Calculated properties

| Formula | Space group | Case | experimental value | Functional | Remark | Result |
|---|---|---|---|---|---|---|
| Ba2MgAu | P3m1 | - | - | r²SCAN | - | ΔE_f -0.4 eV per atom |
| trigonal BaCrIO6 | P312 | - | - | r²SCAN | - | modulus of the Cr atomic spin moment with SO coupling 2.37 Bohr magnetons |
| orthorhombic TaCr2B4 | Immm | - | - | r²SCAN | metallic, and in good metals electrons carry most of the heat | Pugh ratio (K/G) 1.12; P-wave velocity V_P 7.80 km/s; S-wave velocity V_S 4.98 km/s; average speed of sound 5.47 km/s; θ_D 785 K; minimum lattice thermal conductivity κ_min 2.3 W/m-K |
| orthorhombic Pd14AgZn | Amm2 | - | - | r²SCAN | - | Drude plasma energy ħΩ_p 4.58 eV; r.m.s. Fermi speed 3.45 ×10⁵ m/s; interconnect figure of merit ρλ 9.85 ×10⁻¹⁶ Ω m²; plasma frequency along the direction where it is lowest 3.69 eV; highest plasma frequency ω_p in any direction 5.12 eV; resistivity–mean free path product along the best axis 8.08 ×10⁻¹⁶ Ω m² |
| EuZn2Sb2 | P-3m1 | - | band gap 0.45 eV (295 K) | r2SCAN+rVV10 | - | calculated E_g 0.0 eV |
| La3MgO | Imm2 | - | - | r2SCAN+rVV10 | - | O NQCC (absolute value) 2.13 MHz; position of the highest-frequency peak in the oxygen NQR spectrum 0.637 MHz |
| Ba4RhAuZn2 | P-6m2 | - | - | r2SCAN+rVV10 | - | 11 component of the elastic stiffness tensor in Voigt notation 42.1 GPa; 12 component of the elastic stiffness tensor in Voigt notation 26.4 GPa; 13 component of the elastic stiffness tensor in Voigt notation 8.6 GPa; 33 component of the elastic stiffness tensor in Voigt notation 24.1 GPa; 44 component of the elastic stiffness tensor in Voigt notation 2.3 GPa |
| monoclinic K2CeAcTe4 | P2/m | - | - | r2SCAN+rVV10 | - | ΔE_f -1.7 eV per atom |
| triclinic ordered Ga0.5Al1.5O3 | P-1 | - | - | r²SCAN | - | Ga 4s PDOS per atom integrated over occupied states 0.5; Ga 4s-band center vs. VBM (occupied states) -5.97 eV; Ga 4p PDOS per atom integrated over occupied states 0.8; Ga 4p-band center vs. VBM (occupied states) -3.82 eV; Al 3p PDOS per atom integrated over occupied states 0.7; Al 3p-band center vs. VBM (occupied states) -3.88 eV |
| monoclinic CaBi(BF4)F6 | P21/c | - | - | r²SCAN | - | 11 component of the elastic stiffness tensor in Voigt notation 67.0 GPa; 12 component of the elastic stiffness tensor in Voigt notation 23.8 GPa; 13 component of the elastic stiffness tensor in Voigt notation 19.2 GPa; 22 component of the elastic stiffness tensor in Voigt notation 66.3 GPa; 23 component of the elastic stiffness tensor in Voigt notation 32.8 GPa; 33 component of the elastic stiffness tensor in Voigt notation 39.6 GPa |
| Sc3Fe7B2 | R-3m | - | - | r²SCAN | - | ρλ figure of merit along the worst transport axis 29.5 ×10⁻¹⁶ Ω m²; transport spin polarization 57 % |
| Fe2Ni3 | C2/m | - | Fe0.4Ni0.6 (alloy, Fm-3m): saturation moment per atom 1.45 μB | r²SCAN | - | largest local moment 3.03 Bohr magnetons; magnetic polarization J 1.67 T; magnitude of the spin polarisation P at the Fermi energy 59 %; energy by which FM order is favored over the best competing order 88 meV per magnetic atom |
| MoIr2Ga | P4/mmm | - | - | PET-OMat-S (machine-learned potential) | - | atomic volume 15 Å³ per atom |
| tetragonal MoRu2Zn | P4/mmm | - | - | r²SCAN | - | ΔE_f -0.1 eV per atom |
| cubic perovskite RbPbCl3 | - | - | - | r2SCAN+rVV10 | - | atomic volume 35 Å³ per atom |
| bixbyite In2O3 | - | Ga diffusing interstitially, triply positive | - | CCSD(T) embedded in RPA+ | this method missed its lab check | three-dimensional diffusion barrier 1.14 eV |
| monoclinic Al(TeO3)F | P21/c | evaluated at temperature T = 600 K | - | r²SCAN | - | cubic-to-harmonic force ratio in percent at classical thermal displacements 19; percent 4-phonon contribution to τ⁻¹ of heat-carrying phonons 7; percent of lattice heat conduction due to interband phonon tunneling 15 |
| Cu8ZnIn2 | Immm | - | - | r²SCAN | - | DOS at E_F 0.28 per eV per atom |
| CaZn2Al2 | I4/mmm | - | - | r²SCAN | - | temperature coefficient of resistivity at 300 K 0.38 % per K; volume resistivity at 77 K 1.1 μΩ·cm; lowest 8 nm nanowire resistivity among the three axes at 300 K 21 μΩ·cm; current-weighted carrier mean free path ℓ (300 K) 15 nm; transport relaxation time τ_tr (Drude model, 300 K) 14 fs; Wiedemann–Franz electronic thermal conductivity at 300 K 85 W/m-K |
| orthorhombic CaNi2Al4 | Pnma | - | - | r²SCAN | - | interband ε_2 at 0.5 eV 109; interband ε_2 at 0.75 eV 73; interband ε_2 at 1 eV 45; interband ε_2 at 1.25 eV 30; interband ε_2 at 1.5 eV 21; interband ε_2 at 2 eV 10 |
| Mn2Cl2BrI | R3m | +1% uniaxial strain along [0001] | - | PBEsol+DMFT | - | largest local d moment surviving at long times in the paramagnet 4.880 Bohr magnetons; largest instantaneous d-shell magnetic moment 4.892 Bohr magnetons |
| triclinic V2W2Mo5 | P-1 | - | - | r²SCAN | - | unscreened intraband plasma energy 6.82 eV; minimum unscreened plasma energy over polarizations 6.52 eV; lowest-energy plasmon 10.97 eV; Q_LSP (−ε′/ε″) at 633 nm 0.07; fraction of incident sunlight absorbed by an opaque specimen 35 %; visible light transmittance of a 10 nm film 16 % |
| RbScSiSe4 | P21/m | - | - | r2SCAN+rVV10 | - | hole effective mass along b 0.37 m_0; effective mass of holes at 6° to the bc-plane normal 8.6 m_0; m_h at 6° to [001] 13 m_0 |
| cubic ZrCoRhAl | F-43m | - | - | r²SCAN | - | atomic volume 15 Å³ per atom |
| monoclinic Sr2InSn4 | P21/m | - | - | r²SCAN | - | G 11.1 GPa; tensile modulus 30.2 GPa; Poisson ratio (ν) 0.36; density 5.87 g/cm^3; bulk modulus −V(∂P/∂V) 35.0 GPa; universal anisotropy index (5G_V/G_R + K_V/K_R − 6) 1.8 |
| rhombohedral MgHfP2 | R-3m | - | - | r²SCAN | - | Hf 5d PDOS per atom integrated over occupied states 2.8; P 3p PDOS per atom integrated over occupied states 4.3; centre of gravity of the occupied P 3p states with respect to the Fermi energy -2.95 eV |
| cubic LaMg2(100)/hexagonal BaAgP(10-10) interface | - | - | - | r2SCAN+rVV10 | - | shortest nearest-neighbour distance across the interface 2.53 angstrom; interface dipole potential -0.15 eV |
| hexagonal InTa7O19 | P-6c2 | S at an interstitial site (S_i) | - | the study of a defect (r2SCAN, against HSE06's band edges) | - | defect formation energy for a midgap Fermi level, minimized over the allowed atomic chemical potentials -1.54 eV; energy to form the interstitial from its elemental reservoir at a mid-gap Fermi level -1.54 eV |
| orthorhombic Ba2LaAlTe5 | Cmc21 | (010)-oriented surface, outermost layer Te, subsurface Te, from the bulk band edges | - | r2SCAN+rVV10 | - | surface ionization potential (IP) 5.9 eV |
| tetragonal Ag2ZnSiTe4 | I-4 | - | - | r2SCAN+rVV10 | - | Pugh ratio (K/G) 2.97; P-wave velocity V_P 3.54 km/s; S-wave velocity V_S 1.71 km/s; average speed of sound 1.92 km/s; θ_D 185 K; minimum lattice thermal conductivity κ_min 0.41 W/m-K |
| CaMg2Au4Ga | R-3m | - | - | r²SCAN | - | interband ε_2 at 3 eV 7.3; interband ε_2 at 5 eV 4.2 |
| orthorhombic Rb2K3AgO2Te | Pmm2 | - | - | AK13 | doubtful | harmonic average of the effective mass of holes over crystal directions 2.969 m_0 |